DFT results

| formula | symmetry | system | theory | remark | result | experimental value |
|---|---|---|---|---|---|---|
| Rb2HfClBr5 | I4mm | Se-for-Br substitution (Se_Br) (5-fold site), 1 of 20 replaced | DFT-r2SCAN | doubtful | theoretical largest eigenvalue gap in the neighborhood of the Fermi level 1.842 eV | - |
| Cs2LuAgCl6 | Fm-3m | neutral Ag-on-Cs antisite, 40-atom cell | DD-r²SCANH | - | theoretical largest eigenvalue gap in the neighborhood of the Fermi level 6.625 eV; theoretical ε(lowest unoccupied) − ε(highest occupied) 6.625 eV | - |
| Sn2Ge3SSe4 | Cm | - | DFT-HSE06 | - | theoretical largest eigenvalue gap in the neighborhood of the Fermi level 0.235 eV; theoretical ε(lowest unoccupied) − ε(highest occupied) 0.235 eV | - |
| In3AlN4 | Pmn21 | - | DD-r²SCANH | - | theoretical largest eigenvalue gap in the neighborhood of the Fermi level 1.596 eV; theoretical ε(lowest unoccupied) − ε(highest occupied) 1.596 eV | - |
| Ba6SSe5 | C2/m | - | DFT-r2SCAN | - | theoretical largest eigenvalue gap in the neighborhood of the Fermi level 2.403 eV; theoretical ε(lowest unoccupied) − ε(highest occupied) 2.403 eV | - |
| Bi2Sb2SeTe5 | C2/m | Mn-for-Bi substitution (Mn_Bi), 1 of 6 replaced | HSE06+D3(BJ) | doubtful: the moment doesn't fit the electron count, so bands are partly filled on this k-mesh | theoretical largest eigenvalue gap in the neighborhood of the Fermi level 0.700 eV; theoretical ε(lowest unoccupied) − ε(highest occupied) 0.000 eV; total spin moment per cell 4.499 Bohr magnetons; largest local spin magnetic moment μ_spin 4.419 Bohr magnetons | - |
| NaBiHf2O6 | R3 | neutral H interstitial (H_i), cell size N_atoms = 40 | BLYP | doubtful: the run may have ended in a false, metastable or unconverged electronic or spin state | theoretical largest eigenvalue gap in the neighborhood of the Fermi level 2.445 eV; theoretical ε(lowest unoccupied) − ε(highest occupied) 0.000 eV | - |
| cubic inverse perovskite Ca3GeO | - | Se-for-O substitution (Se_O), 1 of 8 replaced | SCAN | - | theoretical largest eigenvalue gap in the neighborhood of the Fermi level 0.213 eV; theoretical ε(lowest unoccupied) − ε(highest occupied) 0.213 eV | Ca3GeO (Imma): optical gap 0.8 eV (from a Tauc plot for a direct gap, at room temperature, by diffuse reflectance, on a pressed powder) |
| KPbIrH6 | P3m1 | - | DFT-PBEsol | - | theoretical largest eigenvalue gap in the neighborhood of the Fermi level 1.793 eV; theoretical ε(lowest unoccupied) − ε(highest occupied) 1.793 eV | - |
| Sr5Ca3Si4 | Pm | - | DFT-r2SCAN | - | theoretical largest eigenvalue gap in the neighborhood of the Fermi level 0.669 eV; theoretical ε(lowest unoccupied) − ε(highest occupied) 0.669 eV | - |
| NaAlP2S6 | Fdd2 | neutral Li interstitial, 40-atom cell | r²SCAN+D3(BJ)-ATM | - | theoretical largest eigenvalue gap in the neighborhood of the Fermi level 2.925 eV; theoretical ε(lowest unoccupied) − ε(highest occupied) 0.000 eV | - |
| Pb7SSe4Te2 | I4mm | - | DFT-HSE06 | - | theoretical largest eigenvalue gap in the neighborhood of the Fermi level 0.684 eV; theoretical ε(lowest unoccupied) − ε(highest occupied) 0.684 eV | - |
| Cu2ZnSnS4 | I-4 | - | HISS | - | theoretical largest eigenvalue gap in the neighborhood of the Fermi level 2.098 eV; theoretical ε(lowest unoccupied) − ε(highest occupied) 2.098 eV | - |
| α-silver gallium oxide | - | Sb-for-Ag substitution (Sb_Ag), 1 of 7 replaced | vdW-DF-cx | - | theoretical largest eigenvalue gap in the neighborhood of the Fermi level 0.832 eV; theoretical ε(lowest unoccupied) − ε(highest occupied) 0.000 eV | undoped AgGaO2 (α, delafossite, R-3m): band gap 2.38 eV |
| InGa4AsSb4 | Cm | - | HISS | doubtful | theoretical largest eigenvalue gap in the neighborhood of the Fermi level 0.851 eV | - |
| Ga8Te3SeS4 | P1 | neutral native Te interstitial (Te_i), cell size N_atoms = 32 | r²SCAN+D3(BJ) | - | theoretical largest eigenvalue gap in the neighborhood of the Fermi level 0.666 eV; theoretical ε(lowest unoccupied) − ε(highest occupied) 0.666 eV | - |